First-principles data

compound & symmetry & case & method & remark & result & measured \\
\hline
LiCoF$_4$ & P2$_1$/c & - & r2SCAN+U & - & frequency of the highest phonon mode 667 cm-1; frequency of the highest longitudinal optical (LO) mode at the Γ point 667 cm-1; average phonon frequency ⟨ω⟩ 302 cm-1; Debye temperature from the first moment of the phonon density of states 578 K; largest phonon band gap 0 cm-1; vibrational zero-point energy 56.1 meV/atom & - \\
IrPd$_3$In$_4$ & P4/mmm & - & r2SCAN & - & bulk modulus B$_0$ 148 GPa & - \\
pyroxene CaNiGe$_2$O$_6$ & - & - & r2SCAN & - & G 55 GPa; elastic modulus 142 GPa & - \\
Rh/AlGaAs$_2$(110) & - & - & r2SCAN & - & γ$_{int}$ -0.101 J m⁻² & - \\
Ta$_5$Fe & P4/mmm & (110) surface plane, 6.7 Å film & HSE06 & doubtful & work function φ 4.7 eV & - \\
Zr$_5$As$_3$S & P6$_3$/mcm & - & r2SCAN & - & principal component of the electric field gradient at the arsenic site 8.60 ×10²¹ V/m²; As quadrupolar asymmetry parameter η$_Q$ 0.32; modulus of the arsenic nuclear quadrupole coupling e²Qq/h 64.7 MHz; max. NQR freq. (As) 32.9 MHz; principal component of the electric field gradient at the sulfur site -2.36 ×10²¹ V/m²; S quadrupolar asymmetry parameter η$_Q$ 0.00 & - \\
tin monoselenide & Cmcm & - & r2SCAN+rVV10 & - & m$_h$* (∥ b) 0.30 m0; m*$_h$,a 1.2 m0; c-axis hole effective mass 1.2 m0 & SnSe (orthorhombic layered, Pnma): hole mass 0.24 m_e (along c, 77 K, ARPES); SnSe (orthorhombic, distorted NaCl, Pnma): hole mass 0.15 m_e \\
Ca$_2$AuZn$_3$Ge$_4$ & P-4m2 & - & r2SCAN & - & plasma frequency ω$_p$ 4.54 eV; Fermi velocity v$_F$ (rms) 7.64 ×10⁵ m/s; ρ$_{0λ}$ product 20.2 ×10⁻¹⁶ Ω m²; ω$_p$,min 2.59 eV; maximum plasma frequency 5.25 eV; product of bulk resistivity and mean free path (ρ$_{0λ}$) along the optimal axis 15.4 ×10⁻¹⁶ Ω m² & - \\
Rb3TeF8 & I-42m & - & r2SCAN & - & m* of holes parallel to the (001) plane 10 m0; c-axis hole effective mass 11 m0 & - \\
ordered CdSnSb$_{1.5}$P$_{0.5}$ & C2 & at 300 K & r2SCAN+rVV10 & - & median mean free path of heat carriers 160 nm; thermal-conductivity-weighted median phonon group velocity 1.9 km/s; median lifetime of the phonons responsible for heat conduction 69 ps & - \\
β-gallium(III) oxide & - & S$_{O}$-F$_{O}$ pair & HSE06 & the host may rearrange around F_O–S_O(+5); F_O–S_O(+5) may not be converged; S_O(+4) may not be converged; the host may rearrange around S_O(+4) & E$_b$ (positive if bound) for (F$_{O}$–S$_{O}$)$^{5+}$ formed from F$_{O}^{+}$ + S$_{O}^{4+}$ -0.98 eV & - \\
PuH$_2$Cl$_6$ & C2/c & - & r2SCAN+rVV10 & - & m$_e$* (8° from [001]) 15 m0 & - \\
Ge4SeTe3 & Cmmm & - & HLE17 & doubtful & effective mass of electrons 0.09 m0 & - \\
MnVSbO$_6$ & Pbcn & at 300 K & r2SCAN+U & - & force from third-order IFCs as % of that from second-order IFCs at classical thermal displacements 14; percent 4-phonon contribution to τ⁻¹ of heat-carrying phonons 3; off-diagonal contribution to lattice thermal conductivity in percent 7 & - \\
C$_{16}$H$_{12}$CoN$_6$S$_2$ & C2/c & - & r2SCAN+rVV10 shifted to the HSE06 gap & - & long-wavelength refractive index 1.82; high-frequency dielectric constant 3.30; index of refraction at 589 nm 1.86; static electronic birefringence 0.217; Δn(589 nm) 0.234; constringence 24 & - \\
Ba$_2$GaTe & Cmcm & - & r2SCAN+rVV10 & - & density of states at the Fermi energy including spin-orbit interaction 0.07 per eV per atom & - \\